Simulation summary

[r2SCAN] Mg3InGa3 in C2/m: mean net atomic charge of Mg from Bader analysis = 1.49 e, mean net atomic charge of In from Bader analysis = -0.77 e, mean net atomic charge of Ga from Bader analysis = -1.23 e
[PBEsol] WIr2Co in Cmcm: volume per atom = 13 Å3/atom
[r2SCAN] CaRhSn3 in I4mm: formation enthalpy = -0.5 eV atom⁻¹
[r2SCAN] Ca3La3As2PS3 in Cm, on the lattice of Ca3Y3As2PS3: computed energy band gap = 0.7 eV
[HSE06] Pb2SnS3 in Pmmn, (010)-oriented surface, 12.4-Å-thick slab: surface ionization potential = 4.6 eV
[r2SCAN] Y2Ti2Co15 in R-3m: resistivity–mean free path product along the worst axis = 21.0 ×10⁻¹⁶ Ω m², transport spin polarization = 63 %
[r2SCAN] PdPtAg4 in Pmmm: mean Pd Bader volume = 16.9 Å³, mean Pt Bader volume = 18.8 Å³, mean Ag Bader volume = 15.7 Å³
[r2SCAN] Ce2GdPt3Pb3 in Amm2: absolute local spin moment on Ce including SOC = 0.90 μ_B, absolute local spin moment on Gd including SOC = 7.05 μ_B, net spin moment with SOC = 9.10 μB per formula unit
[r²SCAN+rVV10] ZrHfS3Te in P3m1, +0.5% biaxial strain parallel to (0001): density of states within about 0.2 eV of the Fermi energy = 0.211 states/eV per atom, strain-induced change in total energy = 0.478 meV atom⁻¹, ⟨σ∥⟩ (tension positive) = 0.692 GPa
[r2SCAN] FeNiB2 in Pmc21: magnetization M = 0.0 μ_B/atom
[PBEsol] LaHO2 in P21/m, on the lattice of TbHO2: average nearest-neighbour interatomic distance = 1.634 Å, average of the 7 shortest interatomic distances from the La site = 2.367 Å
[LDA] InBiO2 in R-3m: volume per atom = 16 Å3/atom
[SevenNet-0 (machine-learned potential)] HgCu4S5 in I-4: lowest q = 0 optical phonon frequency ν_opt (minus sign if imaginary) = 40.55 1/cm
[r2SCAN] Sr3Ga2P4 in C2/c, (110) surface, ending in Sr over P, from the bulk band edges: conduction band minimum below the vacuum level = 1.6 eV
[r2SCAN] AgAuO2 in P21/c: formation enthalpy = -0.2 eV atom⁻¹
[LDA] AuIn2 in Fm-3m: volume per atom = 23 Å3/atom [experimental value: volume = 22.91 Å³/atom (diffraction)]